Computed values

r2SCAN run on Cs4KF5 in I4 (remark: doubtful) finished: hole mass (harmonic mean over directions) = 2.081 m_e
HSE06+D3(BJ) run on C3H12GaN in R3m (remark: doubtful) finished: hole mass (harmonic mean over directions) = 2.354 m_e
r²SCAN+D3(BJ) run on HgN3 in P2_1/c, at 2 GPa finished: hole mass (harmonic mean over directions) = 0.654 m_e
HSE06 run on 2H-CuAlO2 in P63/mmc, +1.5% biaxial strain in the (10-10) plane (remark: doubtful) finished: hole mass (harmonic mean over directions) = 4.992 m_e; vs lab value: unstrained CuAlO2 (delafossite 3R, R-3m): hole mass 0.9 m_e (single crystal, in the basal plane, 300 K, ARPES)
r²SCAN+D3(BJ) run on SrAg2Te2 in P-3m1 finished: hole mass (harmonic mean over directions) = 0.263 m_e
PBEsol run on C6H12N4O8Ge in P-1 (remark: doubtful) finished: hole mass (harmonic mean over directions) = 5.447 m_e
mTASK run on SrPbTeO6 in P312 (remark: doubtful) finished: hole mass (harmonic mean over directions) = 5.566 m_e
PBEsol run on Cs2PdHg2Cl8 in C2/m, on the lattice of Rb2PdHg2Cl8 (remark: doubtful) finished: hole mass (harmonic mean over directions) = 2.350 m_e
optB88-vdW run on LaTlSe2 in R-3m finished: hole mass (harmonic mean over directions) = 0.318 m_e, shear modulus (Hill average) = 20.89 GPa, Young's modulus (Hill average) = 53.14 GPa, elastic constant C11 = 69.87 GPa, elastic constant C12 = 22.16 GPa
r2SCAN run on TaRuBi in F-43m finished: hole mass (harmonic mean over directions) = 0.639 m_e
HISS+SOC run on BeSiBi2 in I-42d (remark: doubtful: the gap is so narrow that the bands may be inverted) finished: hole mass (harmonic mean over directions) = 0.094 m_e
TPSS run on cinnabar (HgS) in P3_221, at 1.5 GPa finished: hole mass (harmonic mean over directions) = 1.100 m_e